r2SCAN+rVV10 gives Cd(0001) bonded to W2B(101) a work of separation of 2.49 J/m², a work of adhesion (at most twice the metal's surface energy) of 0.92 J/m², a contact angle of 0 degrees and a spacing of 2.10 Å.
r²SCAN predicts that LaIn2Ge (P4mm, tetragonal) has a highest phonon energy of 19 meV.
r2SCAN with HSE06 band edges predicts that a F_O center in monazite-type BiPO4 (4e site (0.41, 0.2, 0.12)) (remark: further charges may be stable) has a transition level above valence band (+1/-1) of 4.28 eV and a transition level below conduction band (+1/-1) of 1.05 eV.
r²SCAN predicts that the Mössbauer signal from 193Ir nuclei in Cr2Rh3Ir3 (Pm, monoclinic) has a mean isomer shift against Ir metal of 0.82 mm/s.
r²SCAN predicts that CaGa2Al2 (I4/mmm, tetragonal) (remark: metallic, and in good metals electrons carry most of the heat) has an electronic thermal conductivity by Wiedemann Franz at 300 K of 30 W/(m K), a bulk over shear modulus of 1.87, a longitudinal sound speed of 5.37 km/s, a transverse sound speed of 3.00 km/s, a mean sound speed of 3.34 km/s, a Debye temperature of 368 K and a minimum lattice thermal conductivity of 0.87 W/(m K).
r2SCAN+rVV10 with HSE06 band edges gives ZnSe2(100) [Pa-3]/CdSe(100) [F-43m] a valence offset (film less substrate) of 0.350 eV and a conduction offset (film less substrate) of 0.613 eV.
r2SCAN+rVV10 gives LaAgSb2 (P4/nmm, tetragonal) an interband ε2 (3 eV) of 18 and an interband ε2 (5 eV) of 7.5.
HSE predicts that a (110)-oriented surface of Lu2Zr2O7 (C2/m, monoclinic) (10.9 Å slab) has a computed smallest direct gap of 5.025 eV.
optB88-vdW predicts that a (110)-oriented surface of TiPdZn2 (F-43m, cubic) (6.5 Å slab) (remark: doubtful: it includes the strain energy of another functional's geometry) has a surface energy of 1.6 J/m².
r2SCAN+rVV10 gives Tl2CdTiO4 (Pmn21, orthorhombic) a field gradient Vzz (Tl) of -16.3 ×10²¹ V/m², a field gradient's asymmetry (Tl) of 0.29, a field gradient Vzz (Cd) of -8.27 ×10²¹ V/m², a field gradient's asymmetry (Cd) of 0.66, a field gradient Vzz (Ti) of 2.11 ×10²¹ V/m² and a field gradient's asymmetry (Ti) of 0.69.
HSE06 with spin–orbit coupling predicts that p-type conduction in La2N2S (C2/c, monoclinic) has a Seebeck coefficient at 300 K (doping 1e+18 per cm³) of 594 μV/K, a Seebeck coefficient at 300 K (doping 1e+19 per cm³) of 397 μV/K, a Seebeck coefficient at 300 K (doping 1e+20 per cm³) of 209 μV/K and a Seebeck coefficient at 300 K (doping 1e+21 per cm³) of 52 μV/K.
r2SCAN+U predicts that Na2TlNiO4 (P2/m, monoclinic) has an electrons per atom (filled shells, Tl 6s) of 0.8, a band centre from the Fermi level (filled shells, Tl 6s) of -5.56 eV, an electrons per atom (filled shells, Tl 6p) of 0.7, a band centre from the Fermi level (filled shells, Tl 6p) of -3.35 eV, an electrons per atom (filled shells, Ni 3d) of 8.1 and a band centre from the Fermi level (filled shells, Ni 3d) of -3.37 eV.
HSE predicts that the Ga_Si-S_Si complex in diamond cubic Si (Fd-3m, cubic) has a net spin moment (charge +1) of 0 μB and a net spin moment (charge 0) of 1 μB.
r²SCAN gives paracelsian-type SrGa2Si2O8 a volume of 14 Å³ per atom. When SrGa2Si2O8 (C2/c) is measured, the volume is 13.97 Å³/atom (diffraction).
r²SCAN gives EuCmO4 (R-3m, rhombohedral) a net moment of 11 μB per formula unit, a magnetisation of 1.62 T and a spin polarisation at Fermi level of 100 %.
r²SCAN predicts that CeFe2Ge2 (I4/mmm, tetragonal) (remark: metallic, and in good metals electrons carry most of the heat) has a bulk over shear modulus of 1.91, a longitudinal sound speed of 4.86 km/s, a transverse sound speed of 2.70 km/s, a mean sound speed of 3.00 km/s, a Debye temperature of 344 K and a minimum lattice thermal conductivity of 0.84 W/(m K).